monoclinic Tl<sub>2</sub>CoCl<sub>4</sub> in P2<sub>1</sub>/m, no. 11 was studied in HSE06 hybrid DFT, where its computed least direct gap equals 4.07 eV and its computed band gap with spin-orbit coupling equals 3.99 eV.
Within GGA-PBEsol, NbRh5 in Cmmm (-2.4% biaxial strain in the (010) plane) is found to have a volume of 13.7 Å³/atom.
Within r2SCAN+rVV10 with HSE06 band edges, a V<sub>Al</sub> center in orthorhombic CuHg<sub>2</sub>AlTe<sub>4</sub> in Pmn2<sub>1</sub>, no. 31 (remark: further charges may be stable) is found to have a unpaired electrons (charge +1) of 0.00, a unpaired electrons (charge -2) of 1 and a unpaired electrons (charge -3) of 0.00.
Within r2SCAN meta-GGA, monoclinic Ba<sub>2</sub>In<sub>2</sub>Ge in C2/m, no. 12 is found to have an electrons per atom (filled shells, Ge 4s) of 1.4, a band centre from the Fermi level (filled shells, Ge 4s) of -8.42 eV, an electrons per atom (filled shells, Ge 4p) of 3.4 and a band centre from the Fermi level (filled shells, Ge 4p) of -2.26 eV.
Within HISS, hexagonal CrSnO<sub>2</sub> in P6<sub>3</sub>/mmc, no. 194 (-0.75% isotropic strain within the (11-20) plane) is found to have a net magnetic moment of 0.75 μB/atom.
Within HSE06 with spin–orbit coupling, free holes in monoclinic Ca<sub>2</sub>Nb<sub>2</sub>O<sub>7</sub> (calcium pyroniobate) in P2<sub>1</sub>, no. 4 (remark: The holes are so heavy that they may hop rather than move in bands, which the calculation assumes) is found to have a Seebeck coefficient at 300 K (doping 1e+18 per cm³) of 719 μV/K, a Seebeck coefficient at 300 K (doping 1e+19 per cm³) of 521 μV/K, a Seebeck coefficient at 300 K (doping 1e+20 per cm³) of 323 μV/K and a Seebeck coefficient at 300 K (doping 1e+21 per cm³) of 132 μV/K.
Within TASK, titanium aluminium carbide 312 MAX phase is found to have a density of states within about 0.4 eV of the Fermi level of 0.274 states/eV per atom.
tetragonal Ba<sub>2</sub>LaAu in P4mm, no. 99 was studied in PET-MAD-S 1.6 (machine-learned potential), where its bulk modulus equals 19 GPa.
the rhombohedral Ni<sub>3</sub>Se<sub>2</sub>(10-11)/orthorhombic Y<sub>3</sub>Ge<sub>4</sub>(001) interface was studied in r2SCAN+rVV10, where its work of separation equals 1.79 J/m², its shortest distance across equals 2.32 Å and its contact potential equals 1.66 eV.
Within r2SCAN meta-GGA, tetragonal Ca<sub>2</sub>Rh<sub>3</sub>IrSb<sub>4</sub> in P-4m2, no. 115 is found to have a states at the Fermi level per eV per atom of its element (Ca 3d) of 0.31, a states at the Fermi level per eV per atom of its element (Rh 4d) of 0.63, a states at the Fermi level per eV per atom of its element (Ir 5d) of 0.83, a states at the Fermi level per eV per atom of its element (Sb 5s) of 0.065 and a states at the Fermi level per eV per atom of its element (Sb 5p) of 0.35.
face-centered cubic elemental silver was studied in MS-B86bl, where its volume equals 17.2 Å³/atom. Experimentally, it has a volume of 17.05 Å³/atom (293 K, diffraction).
Within r2SCAN+rVV10, Pnma MoO3(100) on I-42m Cu2ZnSiTe4(001) is found to have a work of separation of 0.52 J/m², a shortest distance across of 1.90 Å and an interface dipole of 2.45 eV.
Within r2SCAN+rVV10, triclinic Bi(N<sub>3</sub>)<sub>3</sub> (bismuth(III) azide) in P-1, no. 2 is found to have a formation energy of 0.53 eV/atom.
Within r2SCAN meta-GGA, Y3Ag4In2 in C2/m is found to have a nearest neighbours (Ag–Ag) of 2.75 Å, a nearest neighbours (Ag–In) of 2.75 Å and a nearest neighbours (Y–Ag) of 3.09 Å.
orthorhombic C<sub>2</sub>N<sub>2</sub>O in Pbca, no. 61 was studied in N12, where its mean electron effective mass equals 0.93 m_e.
Within r2SCAN+rVV10, the rhombohedral perovskite LaCuO<sub>3</sub>(01-12)/B1 NdS(100) interface is found to have a work of separation of 5.24 J/m², a shortest distance across of 2.27 Å and a contact potential of 4.01 eV.
Negative charge carriers (e⁻) in tetragonal MgBeSe<sub>2</sub> in I-42d, no. 122 was studied in HSE06 with spin–orbit coupling, where its highest power factor over relaxation time (with a coefficient of at least 100 microvolt per K, 300 K) equals 2.6 ×10¹⁰ W/(m K² s), its highest power factor over relaxation time (with a coefficient of at least 100 microvolt per K, 600 K) equals 8.1 ×10¹⁰ W/(m K² s) and its highest power factor over relaxation time (with a coefficient of at least 100 microvolt per K, 900 K) equals 42 ×10¹⁰ W/(m K² s).
cubic Gd<sub>2</sub>C<sub>3</sub> (gadolinium sesquicarbide) in I-43d, no. 220 was studied in r2SCAN meta-GGA, where its elastic constant (C11) equals 230 GPa, its elastic constant (C12) equals 60.2 GPa and its elastic constant (C44) equals 63.0 GPa.
Within r2SCAN+rVV10, C9H11NO3S in P-1 is found to have an electron density of states mass of 6.7 m_e, an effective density of conduction states at 300 K of 4.4e+20 per cm³, a distance to the next conduction band of 0.03 eV, a hole mass of 9.6 m_e, a hole density of states mass of 8.5 m_e and an effective density of valence states at 300 K of 6.2e+20 per cm³.
Within PET-OMat-S (machine-learned potential), tetragonal Ta<sub>3</sub>W<sub>2</sub>Ti in P4/mmm, no. 123 is found to have an elastic constant C44 of 41.71 GPa, a Poisson's ratio (Hill average) of 0.382, a longitudinal speed of sound in a polycrystal of 4.063 km/s, a transverse speed of sound in a polycrystal of 1.773 km/s and an elastic Debye temperature of 230.4 K.
Within r2SCAN meta-GGA, Y2PdAu in P4/mmm is found to have a volume of 22.2 Å³/atom.
Within r2SCAN+rVV10, monoclinic Ba<sub>2</sub>AgP<sub>2</sub> in C2/m, no. 12 is found to have a field gradient Vzz (Ag) of 21.2 ×10²¹ V/m² and a field gradient's asymmetry (Ag) of 0.22.
Within r2SCAN+U, triclinic MgCoO<sub>3</sub> in P-1, no. 2 is found to have a nearest neighbours (Co–O) of 1.83 Å and a nearest neighbours (Mg–O) of 2.00 Å.
Within r2SCAN with spin–orbit coupling, free holes in trigonal Th<sub>2</sub>N<sub>2</sub>S in P-3m1, no. 164 is found to have a Seebeck coefficient at 600 K (doping 1e+18 per cm³) of 700 μV/K, a Seebeck coefficient at 600 K (doping 1e+19 per cm³) of 502 μV/K, a Seebeck coefficient at 600 K (doping 1e+20 per cm³) of 303 μV/K and a Seebeck coefficient at 600 K (doping 1e+21 per cm³) of 110 μV/K.
defect chalcopyrite HgIn2Te4 in I-4 was studied in HSE06 hybrid DFT, where its computed least direct gap equals 1.29 eV. Experiment gives HgIn2Te4 (I-4) a band gap of 0.86 eV.
Within r2SCAN meta-GGA, Ti4V2C3S3 in C2/c is found to have a resistivity times mean free path along worst axis of 35.6 ×10⁻¹⁶ Ω m².
Within r2SCAN meta-GGA, La3Fe2Sn7 in Cmmm is found to have an electrons per atom (filled shells, La 5d) of 2.2, a band centre from the Fermi level (filled shells, La 5d) of -2.42 eV, an electrons per atom (filled shells, La 4f) of 0.2, a band centre from the Fermi level (filled shells, La 4f) of -1.37 eV, an electrons per atom (filled shells, Fe 3d) of 6.8 and a band centre from the Fermi level (filled shells, Fe 3d) of -2.55 eV.
Within r2SCAN meta-GGA, orthorhombic TaMoIrPt in Pmmm, no. 47 is found to have a shear modulus of 164 GPa, a Young's modulus of 416 GPa, a Poisson ratio of 0.27, a density of 17.9 g/cm³, a hydrostatic bulk modulus of 300 GPa and a universal anisotropy index of 0.83.
hexagonal YNiP in P-6m2, no. 187 was studied in r2SCAN meta-GGA, where its permittivity at 633 nm (ε1) equals -1.3 and its permittivity at 633 nm (ε2) equals 11.
Within r2SCAN meta-GGA, rhombohedral LaAu<sub>3</sub>Ga<sub>7</sub> in R-3c, no. 167 is found to have a colour CIELAB (L*) of 85, a colour CIELAB (a*) of 0.00, a colour CIELAB (b*) of 1 and a colour CIELAB (C*) of 1.
tetragonal GaSnTaS<sub>5</sub> in P4/nmm, no. 129 was studied in r2SCAN+rVV10, where its volume equals 25.0 Å³/atom.
rhombohedral HgGa<sub>4</sub>P<sub>4</sub>Se in R3m, no. 160 (T/K = 300) was studied in r2SCAN meta-GGA, where its median speed (heat carriers along the best direction) equals 1.8 km/s and its median lifetime (heat carriers along the best direction) equals 11 ps.